Simulation summary

Ti3HfSr4O12 in P4/mnc / HSE06 / computed band gap 3.8 eV
NbMg2N3 in P42/mmc / r2SCAN / computed band gap 0.0 eV
GaZnF6 in R-3 / r2SCAN / computed band gap 0.1 eV
Sn2CdMg2Te5 in R3m / r2SCAN / computed band gap 0.5 eV
GaCu5 in Cmmm, (001) in-plane biaxial strain of +2%, no out-of-plane cell relaxation / rVV10 / computed band gap 0.0 eV
Cd5OTe4 in I-4m2, uniaxial [001] strain of -2.4% / GW (G0W0 from r2SCAN) / computed band gap 1.3 eV
MgSrO2 in I41/amd / PBEsol / computed band gap 3.3 eV
Nb3TiB2Sn2 in P3m1, on the lattice of Nb3TiC2Sn2 / PBEsol / computed band gap 0.0 eV
RuCu2Te3 in Pmn21 / r2SCAN+rVV10 / computed band gap 0.0 eV
C3H9F6N3O2V2 in P2221 / HSE06 / computed band gap 4.4 eV
GaInMnBr4 in P21/m / r2SCAN+U+rVV10 / computed band gap 2.9 eV
Cu2GeSe3 in Cmc21 / HSE06 / computed band gap 0.8 eV [measured: Cu2GeSe3 (Imm2): band gap 0.8 eV (thermal gap)]
Pt4S3Se3Te2 in P3m1, fixed Hf4S3Se3Te2 cell / LDA (remark: doubtful: the gap is so narrow that the bands may be crossed or inverted) / computed band gap 0.0 eV
C16H10ZnN4O2 in P-1, uniaxial [100] strain of +1.2% / RS-DDH / computed band gap 4.6 eV
RbKVCl6 in C2 / HSE06 / computed band gap 2.4 eV
V2HfP(1 0 0) in Cmcm, 5.0 Å thick film / HISS / computed band gap 0.0 eV
In4HgTe3 in Pmn21 / HSE06 / computed band gap 0.0 eV
MnCaNI in Pmmn / HSE06 / computed band gap 1.7 eV
Al2Mg3Si3O12 in Ia-3d, single point on the r2SCAN geometry / PBE0 / computed band gap 7.8 eV [measured: band gap 8.7 eV (pyrope, 300 K, normal-incidence specular reflectance)]
MgCd3Zn2Te6 in Cm / HSE06 / computed band gap 1.8 eV
HgC4N3H5Cl2 in P21/m / r2SCAN+rVV10 / computed band gap 2.9 eV
CsBiBeTe3 in P21/m / r2SCAN+rVV10 / computed band gap 1.7 eV
PbLi2SiS4 in I-42m / HSE06 / computed band gap 3.0 eV [measured: band gap 2.51 eV (tetragonal)]
MgMnCu4Zn2 in P4/mmm, -1.5% biaxial strain in the (100) plane / PBEsol+DMFT / computed band gap 0.0 eV
Be2GeSiP4 in I-4 / DD-r2SCANH with spin-orbit coupling / computed band gap 1.6 eV
Ga2Rh4ScY in P4/mmm / r2SCAN / computed band gap 0.0 eV
Cu3CoNiTa in R3m / PBEsol / computed band gap 0.0 eV
InSb2Se4Br in C2/m, geometry optimized at the r²SCAN+rVV10 level / HISS / computed band gap 1.8 eV [measured: band gap 1.35 eV (UV-vis diffuse reflectance)]
Ca2PdCuP2 in P-6m2, +2% biaxial strain in the (0001) plane / HSE06 / computed band gap 0.0 eV
AlCuTeSe in Cc / HSE06 / computed band gap 2.2 eV
CrVO4-type gallium(III) phosphate in Cmcm / LDA / computed band gap 3.2 eV [measured: GaPO4 (P3121): band gap 7.1 eV]
C2H12N6O8S2Zn in I-42d / HSE06 / computed band gap 6.5 eV